{"formula": "antiperovskite La3InN", "sg": "No. 221", "xc": "PBEsol", "Poisson's ratio (Hill average)": 0.240, "longitudinal speed of sound in a polycrystal [km/s]": 4.356, "transverse speed of sound in a polycrystal [km/s]": 2.548, "elastic Debye temperature [K]": 284.1}
{"formula": "Tl2Te5", "sg": "I4/m", "xc": "PBEsol", "remark": "doubtful", "Poisson's ratio (Hill average)": 0.265, "longitudinal speed of sound in a polycrystal [km/s]": 2.135, "transverse speed of sound in a polycrystal [km/s]": 1.207, "elastic Debye temperature [K]": 124.1}
{"formula": "pyrite-type RhS2", "xc": "PBEsol", "Poisson's ratio (Hill average)": 0.326, "longitudinal speed of sound in a polycrystal [km/s]": 6.101, "transverse speed of sound in a polycrystal [km/s]": 3.100, "elastic Debye temperature [K]": 418.1}
{"formula": "Mo1 N2 V1", "sg": "No. 44", "xc": "PBEsol", "Poisson's ratio (Hill average)": 0.230, "longitudinal speed of sound in a polycrystal [km/s]": 9.380, "transverse speed of sound in a polycrystal [km/s]": 5.557, "elastic Debye temperature [K]": 876.3}
{"formula": "Mg1 O1", "sg": "No. 225", "experiment": "Poisson's ratio = 0.18 (cubic), longitudinal speed of sound = 9.699 km/s (rock salt, 298 K, Hill average of single-crystal elastic constants, ultrasonic pulse), transverse speed of sound = 6.05 km/s (Voigt-Reuss-Hill average of measured elastic constants), Debye temperature = 950 K (from elastic constants, approximate value)", "xc": "r²SCAN", "Poisson's ratio (Hill average)": 0.182, "longitudinal speed of sound in a polycrystal [km/s]": 9.892, "transverse speed of sound in a polycrystal [km/s]": 6.170, "elastic Debye temperature [K]": 965.2}
{"formula": "rock-salt NaCl", "sg": "Fm-3m", "experiment": "Poisson's ratio = 0.243 (298.15 K), longitudinal speed of sound = 4.55 km/s (halite, isotropic polycrystalline average), transverse speed of sound = 2.71 km/s (rock salt, 293 K), Debye temperature = 320 K (from elastic constants)", "xc": "PBE", "Poisson's ratio (Hill average)": 0.250, "longitudinal speed of sound in a polycrystal [km/s]": 4.510, "transverse speed of sound in a polycrystal [km/s]": 2.605, "elastic Debye temperature [K]": 301.9}
{"formula": "Ag1 Cl1", "sg": "No. 216", "experiment": "Ag1 Cl1 (Fm-3m): Debye temperature = 183 K; Ag1 Cl1 (rock salt, Fm-3m): Poisson's ratio = 0.413 (300 K, Hill average of single-crystal constants, ultrasonic pulse), longitudinal speed of sound = 3.114 km/s (295 K, Hill average of single-crystal elastic constants, ultrasonic pulse), transverse speed of sound = 1.206 km/s (300 K, Hill average of single-crystal constants, ultrasonic pulse)", "xc": "LDA", "Poisson's ratio (Hill average)": 0.487, "longitudinal speed of sound in a polycrystal [km/s]": 3.204, "transverse speed of sound in a polycrystal [km/s]": 0.517, "elastic Debye temperature [K]": 60.89}
{"formula": "O4 Si1 Ti1", "sg": "No. 119", "xc": "MACE-MPA-0 (machine-learned potential)", "Poisson's ratio (Hill average)": 0.383, "longitudinal speed of sound in a polycrystal [km/s]": 8.711, "transverse speed of sound in a polycrystal [km/s]": 3.796, "elastic Debye temperature [K]": 463.5}
{"formula": "Cs2AgBiBr6", "sg": "Fm-3m", "xc": "r²SCAN", "Poisson's ratio (Hill average)": 0.329, "longitudinal speed of sound in a polycrystal [km/s]": 2.794, "transverse speed of sound in a polycrystal [km/s]": 1.411, "elastic Debye temperature [K]": 142.0}
{"formula": "rock-salt LiBr", "experiment": "Poisson's ratio = 0.255 (NaCl structure, polycrystal, 298 K, Voigt-Reuss-Hill average of single-crystal constants, from single-crystal elastic constants), longitudinal speed of sound = 3.62 km/s (at 298 K), transverse speed of sound = 2.083 km/s (rock salt, 295 K, Hill average of single-crystal elastic constants, ultrasonic pulse), Debye temperature = 340 K (from measurements near half the Debye temperature)", "xc": "PBE", "Poisson's ratio (Hill average)": 0.241, "longitudinal speed of sound in a polycrystal [km/s]": 3.708, "transverse speed of sound in a polycrystal [km/s]": 2.167, "elastic Debye temperature [K]": 259.7}
{"formula": "rock-salt CaO", "experiment": "Poisson's ratio = 0.212 (rock salt, 298 K, Hill average of single-crystal constants, ultrasonic pulse), longitudinal speed of sound = 8.118 km/s (rock salt, 298 K, Hill average of single-crystal constants, ultrasonic pulse), transverse speed of sound = 4.92 km/s (298 K), Debye temperature = 654 K (lime, polycrystal, 298 K, from elastic constants, 98% dense)", "xc": "PBE", "Poisson's ratio (Hill average)": 0.213, "longitudinal speed of sound in a polycrystal [km/s]": 7.895, "transverse speed of sound in a polycrystal [km/s]": 4.770, "elastic Debye temperature [K]": 650.0}
{"formula": "fcc Cu", "experiment": "Poisson's ratio = 0.33 (fcc, polycrystal), longitudinal speed of sound = 4759 m/s (annealed), transverse speed of sound = 2300 m/s (298 K), Debye temperature = 315 K (3-layer polytype, calorimetric, fitted where Cm = half of 3R)", "xc": "PBEsol", "Poisson's ratio (Hill average)": 0.340, "longitudinal speed of sound in a polycrystal [km/s]": 5.118, "transverse speed of sound in a polycrystal [km/s]": 2.520, "elastic Debye temperature [K]": 374.8}
{"formula": "rock-salt SrSe", "xc": "PET-OMAD-S (machine-learned potential)", "Poisson's ratio (Hill average)": 0.229, "longitudinal speed of sound in a polycrystal [km/s]": 4.046, "transverse speed of sound in a polycrystal [km/s]": 2.398, "elastic Debye temperature [K]": 255.2}
{"formula": "beta-CsCl", "experiment": "CsCl (CsCl structure, Pm-3m): longitudinal speed of sound = 2.839 km/s (polycrystal, derived from elastic constants and density, VRH average); CsCl (CsCl type, Pm-3m): transverse speed of sound = 1.586 km/s (298 K, Hill average from single-crystal constants, ultrasonic pulse), Debye temperature = 176 K (298 K); CsCl (cubic, Pm-3m): Poisson's ratio = 0.27 (293 K, polycrystal average from single-crystal data)", "xc": "PBE", "Poisson's ratio (Hill average)": 0.286, "longitudinal speed of sound in a polycrystal [km/s]": 2.550, "transverse speed of sound in a polycrystal [km/s]": 1.396, "elastic Debye temperature [K]": 130.9}
{"formula": "A15 Cr3Ge", "xc": "PBEsol", "Poisson's ratio (Hill average)": 0.260, "longitudinal speed of sound in a polycrystal [km/s]": 7.410, "transverse speed of sound in a polycrystal [km/s]": 4.221, "elastic Debye temperature [K]": 617.0}
{"formula": "half-Heusler ScPdSb", "sg": "F-43m", "xc": "PET-OMAD-S (machine-learned potential)", "Poisson's ratio (Hill average)": 0.310, "longitudinal speed of sound in a polycrystal [km/s]": 4.687, "transverse speed of sound in a polycrystal [km/s]": 2.461, "elastic Debye temperature [K]": 298.1}
{"formula": "Al3 In1 P4", "sg": "No. 215", "xc": "PBEsol", "Poisson's ratio (Hill average)": 0.282, "Vickers hardness (empirical estimate) [GPa]": 6.270, "longitudinal speed of sound in a polycrystal [km/s]": 6.672, "transverse speed of sound in a polycrystal [km/s]": 3.674, "elastic Debye temperature [K]": 437.9}
{"formula": "zinc-blende BN", "experiment": "Poisson's ratio = 0.12 (single crystal, dense-aggregate value from single-crystal elastic constants), Knoop hardness = 4500 kgf/mm² (cubic, 298 K), longitudinal speed of sound = 16000 m/s, or 16 km/s (zinc blende, orientational average, inelastic X-ray scattering), transverse speed of sound = 10780 m/s (zinc blende, average calculated from measured elastic moduli), Debye temperature = 1700 K (zincblende)", "xc": "PBEsol", "Poisson's ratio (Hill average)": 0.123, "Vickers hardness (empirical estimate) [GPa]": 58.62, "longitudinal speed of sound in a polycrystal [km/s]": 16.04, "transverse speed of sound in a polycrystal [km/s]": 10.52, "elastic Debye temperature [K]": 1901}
{"formula": "rock-salt ScP", "xc": "LDA", "Poisson's ratio (Hill average)": 0.240, "longitudinal speed of sound in a polycrystal [km/s]": 7.523, "transverse speed of sound in a polycrystal [km/s]": 4.400, "elastic Debye temperature [K]": 557.7}
{"formula": "HgGa2", "sg": "Fm-3m", "xc": "PBE", "Poisson's ratio (Hill average)": 0.471, "longitudinal speed of sound in a polycrystal [km/s]": 2.296, "transverse speed of sound in a polycrystal [km/s]": 0.541, "elastic Debye temperature [K]": 64.27}
{"formula": "Mo2 Nb1 Ta1", "sg": "No. 35", "xc": "r²SCAN", "Poisson's ratio (Hill average)": 0.342, "longitudinal speed of sound in a polycrystal [km/s]": 5.364, "transverse speed of sound in a polycrystal [km/s]": 2.627, "elastic Debye temperature [K]": 343.6}
{"formula": "cubic ScN", "experiment": "Debye temperature = 721 K", "xc": "PBEsol", "Poisson's ratio (Hill average)": 0.190, "longitudinal speed of sound in a polycrystal [km/s]": 9.981, "transverse speed of sound in a polycrystal [km/s]": 6.174, "elastic Debye temperature [K]": 908.1}
{"formula": "perovskite KZnF3", "sg": "Pm-3m", "experiment": "Poisson's ratio = 0.289 (perovskite, 295 K, Hill average of measured single-crystal constants, ultrasonic pulse), longitudinal speed of sound = 5.733 km/s (perovskite, 295 K, Hill average of measured single-crystal constants, ultrasonic pulse), transverse speed of sound = 3.121 km/s (perovskite, 295 K, Hill average of measured single-crystal constants, ultrasonic pulse), Debye temperature = 438 K (295 K, from elastic constants, VRH average of room-temperature elastic constants of Rousseau et al.)", "xc": "PBEsol", "Poisson's ratio (Hill average)": 0.302, "longitudinal speed of sound in a polycrystal [km/s]": 5.676, "transverse speed of sound in a polycrystal [km/s]": 3.021, "elastic Debye temperature [K]": 423.5}